Simulation summary

1T-VSe2 was studied in PBEsol+DMFT, where its electronic heat capacity coefficient equals 12.462 mJ/(mol K²).
Within r²SCAN+rVV10, Ba2SrIr (Cmcm) is found to have a ΔE_hull of 62 meV atom⁻¹, an E_coh per atom of 3.63 eV/atom, a DOS(EF) of 0.63 per eV per atom, a Sommerfeld parameter γ from the bare DOS at EF of 5.92 mJ/(mol K²), a mass density of 5.87 g/cm3 and a SOC-corrected formation energy of -0.110 eV/atom.
Within r²SCAN, FeCo6 (I4/mmm) is found to have a ΔE_hull of 3 meV atom⁻¹, an E_coh per atom of 4.78 eV/atom, a DOS(EF) of 0.80 per eV per atom, a Sommerfeld parameter γ from the bare DOS at EF of 13.30 mJ/(mol K²) and a mass density of 8.75 g/cm3.
Within r²SCAN, Cs2MgFe(CN)6 (Fm-3m) is found to have a lattice vibrational entropy at 50 K of 67 J/(mol K), a lattice vibrational entropy at 100 K of 147 J/(mol K), a lattice vibrational entropy at 200 K of 277 J/(mol K), a lattice vibrational entropy at 298 K of 381 J/(mol K), a lattice vibrational entropy at 600 K of 598 J/(mol K) and a lattice vibrational entropy at 1000 K of 779 J/(mol K).
Within r²SCAN, BaCu2Si2 (I4/mmm) is found to have a ΔE_hull of 94 meV atom⁻¹, an E_coh per atom of 4.09 eV/atom, a DOS(EF) of 0.40 per eV per atom, a Sommerfeld parameter γ from the bare DOS at EF of 4.70 mJ/(mol K²) and a mass density of 5.65 g/cm3.
Within r²SCAN, Zn3InGaO6 (R3m) is found to have a lattice vibrational entropy at 50 K of 14 J/(mol K), a lattice vibrational entropy at 100 K of 56 J/(mol K), a lattice vibrational entropy at 200 K of 146 J/(mol K), a lattice vibrational entropy at 298 K of 223 J/(mol K), a lattice vibrational entropy at 600 K of 392 J/(mol K) and a lattice vibrational entropy at 1000 K of 526 J/(mol K).
Within r²SCAN, Ti2MnCoRh2Ga2 (P-4m2) is found to have a ΔE_hull of 18 meV atom⁻¹, an E_coh per atom of 4.90 eV/atom, a DOS(EF) of 0.35 per eV per atom, a Sommerfeld parameter γ from the bare DOS at EF of 6.64 mJ/(mol K²) and a mass density of 8.35 g/cm3.
Within GGA-PBEsol, MgSiAsP (I212121) is found to have an orientation-averaged linear thermal expansion coefficient αL(300 K) of 2.236 ×10⁻⁶ K⁻¹, a mode-averaged Grüneisen parameter at T = 300 K of 0.277, an isobaric heat capacity at 300 K of 86.36 J/(mol K) and an entropy at 298.15 K of 105.44 J/(mol K).
Within r²SCAN, Al3AsSb2 (P3m1) is found to have a wavenumber of the lowest-lying optical phonon at the Brillouin zone centre (negative if imaginary) of 50.67 cm^-1, an orientation-averaged linear thermal expansion coefficient αL(300 K) of 4.461 ×10⁻⁶ K⁻¹, an in-plane (⊥ c) coefficient of linear thermal expansion at 300 K of 4.720 ×10⁻⁶ K⁻¹, an αc at 300 K of 3.944 ×10⁻⁶ K⁻¹, a mode-averaged Grüneisen parameter at T = 300 K of 0.591 and an isobaric heat capacity at 300 K of 135.42 J/(mol K).
Within r²SCAN, V2Fe21B6 (Fm-3m) is found to have a ΔE_hull of 48 meV atom⁻¹, an E_coh per atom of 5.16 eV/atom, a DOS(EF) of 0.59 per eV per atom, a Sommerfeld parameter γ from the bare DOS at EF of 40.0 mJ/(mol K²) and a mass density of 7.36 g/cm3.
Sc8OSe4S3 (R-3m) was studied in r²SCAN, where its ΔE_hull equals 121 meV atom⁻¹, its E_coh per atom equals 5.40 eV/atom, its DOS(EF) equals 0.37 per eV per atom, its Sommerfeld parameter γ from the bare DOS at EF equals 13.9 mJ/(mol K²) and its mass density equals 4.50 g/cm3.
Within PBEsol+DMFT, FeCo2Sn4 (I4/mmm) is found to have an electronic heat capacity coefficient of 38.633 mJ/(mol K²).
Within r²SCAN, cubic YSn3 is found to have a ΔE_hull of 82 meV atom⁻¹, an E_coh per atom of 3.87 eV/atom, a DOS(EF) of 0.60 per eV per atom, a Sommerfeld parameter γ from the bare DOS at EF of 5.68 mJ/(mol K²), a mass density of 7.14 g/cm3 and a SOC-corrected formation energy of -0.397 eV/atom. Measurements on it find a formation enthalpy of -209.2 kJ/mol (calorimetry).
Pd2AlSn4 (R-3m) was studied in r²SCAN, where its ΔE_hull equals 100 meV atom⁻¹, its E_coh per atom equals 3.86 eV/atom, its DOS(EF) equals 0.36 per eV per atom, its Sommerfeld parameter γ from the bare DOS at EF equals 5.95 mJ/(mol K²), its mass density equals 7.72 g/cm3 and its SOC-corrected formation energy equals -0.305 eV/atom.
Within PBEsol+DMFT, Y3NiIn3Sn2 (P-62m) is found to have an electronic heat capacity coefficient of 13.437 mJ/(mol K²).
collinsite (Ca2Mg(PO4)2·2H2O) was studied in r²SCAN, where its lattice vibrational entropy at 50 K equals 10 J/(mol K), its lattice vibrational entropy at 100 K equals 53 J/(mol K), its lattice vibrational entropy at 200 K equals 162 J/(mol K), its lattice vibrational entropy at 298 K equals 256 J/(mol K), its lattice vibrational entropy at 600 K equals 484 J/(mol K) and its lattice vibrational entropy at 1000 K equals 688 J/(mol K).